First-principles data

Crystal & Symmetry & System & Functional & Remark & Result & expt. \\
\hline
Ti3MoCo2Si3 & Amm2 & +2% biaxial strain in the (001) plane & DFT-r2SCAN & - & DOS within ~0.2 eV of E$_{F}$ 0.583 states/eV per atom; total energy per atom referenced to zero strain 11.46 meV/atom; average in-plane stress (σ$_{xx}$ + σ$_{yy}$)/2 (tensile > 0) 6.536 GPa & - \\
cerussite (PbCO3) & Pnma & interstitial Li & r²SCAN with HSE06 band edges & further charges may be stable & transition level ε(+/0) measured from the VBM 3.85 eV; transition level ε(+/0) measured down from the CBM 0.78 eV & - \\
high-pressure delta-V$_{2}$O$_{5}$ & - & under biaxial strain of +4.5% in the (010) plane, other dimensions fixed & r²SCAN+D3(BJ)-ATM & - & calculated bandgap energy 1.6 eV & unstrained V2O5 (layered bulk V2O5, Pmmn): optical gap 2.35 eV (optical measurement from earlier literature) \\
AuNb$_{4}$C$_{2}$Se & P$\bar{6}$m2 & - & DFT-r2SCAN & metallic, and in good metals electrons carry most of the heat & K/μ 2.18; longitudinal elastic wave velocity (v$_{l}$) 5.64 km s⁻¹; sound velocity v$_{T}$ (shear mode) 3.01 km s⁻¹; mean acoustic wave velocity 3.36 km s⁻¹; Debye temp. 407 K; theoretical minimum κ$_{L}$ 1.1 W m-1 K-1 & - \\
Sn$_{6}$Ga$_{2}$Mn & P$\bar{6}$2m & - & DFT-HSE06 & not the ground state; doubtful & spin polarization ratio near the Fermi energy -17.52 % & - \\
Zn$_{6}$IrNiSr$_{2}$ & R$\bar{3}$m & - & DFT-r2SCAN & - & n(Ni 3d) per atom summed over filled states 9.1; nickel 3d band centre (filled states only, Fermi level at zero) -2.14 eV; n(Ir 5d) per atom summed over filled states 8.6; iridium 5d band centre (filled states only, Fermi level at zero) -2.66 eV; n(Zn 3d) per atom summed over filled states 10; zinc 3d band centre (filled states only, Fermi level at zero) -7.36 eV & - \\
Ruddlesden-Popper Fe$_{2}$Sr$_{3}$O$_{7}$ & - & - & r²SCAN+U & - & modulus of rigidity 80.8 GPa; Young's modulus of elasticity 203 GPa; Poisson ratio 0.26; density 5.41 g/cc; modulus of hydrostatic compression 139 GPa; universal elastic anisotropy (A$_{U}$) 0.04 & - \\
ordered Si$_{0.5}$Ge$_{0.5}$ & P4$_{1}$22 & P substituting for Si, on 1 of 32 sublattice sites & PET-OMAD-S (machine-learned potential) & - & substitutional energy 0.2 eV & - \\
beta-TaLi$_{3}$O$_{4}$ & - & Ta self-interstitial & r²SCAN with HSE06 band edges & - & full width at half maximum of the emission band at room temperature for hole capture at charge +3 0.70 eV & - \\
InS & P$\bar{6}$m2 & hole transport & HSE06+SOC & - & Seebeck coefficient at 600 K and a carrier concentration of 1e+18 cm⁻³ 555 μV K⁻¹; Seebeck coefficient at 600 K and a carrier concentration of 1e+19 cm⁻³ 358 μV K⁻¹; Seebeck coefficient at 600 K and a carrier concentration of 1e+20 cm⁻³ 172 μV K⁻¹ & - \\
BiAs3 & Pmm2 & - & r²SCAN+rVV10 & - & ε$_{2}$^inter(0.5 eV) 79; ε$_{2}$^inter(0.75 eV) 63; ε$_{2}$^inter(1 eV) 49; ε$_{2}$^inter(1.25 eV) 44; ε$_{2}$^inter(1.5 eV) 35; ε$_{2}$^inter(2 eV) 29 & - \\
Sc4Nb2Sn3N3 & C2/c & - & DFT-r2SCAN & - & nearest-neighbour Sc–N distance 2.19 angstrom; nearest-neighbour Nb–N distance 2.21 angstrom; nearest-neighbour Sc–Sn distance 3.02 angstrom & - \\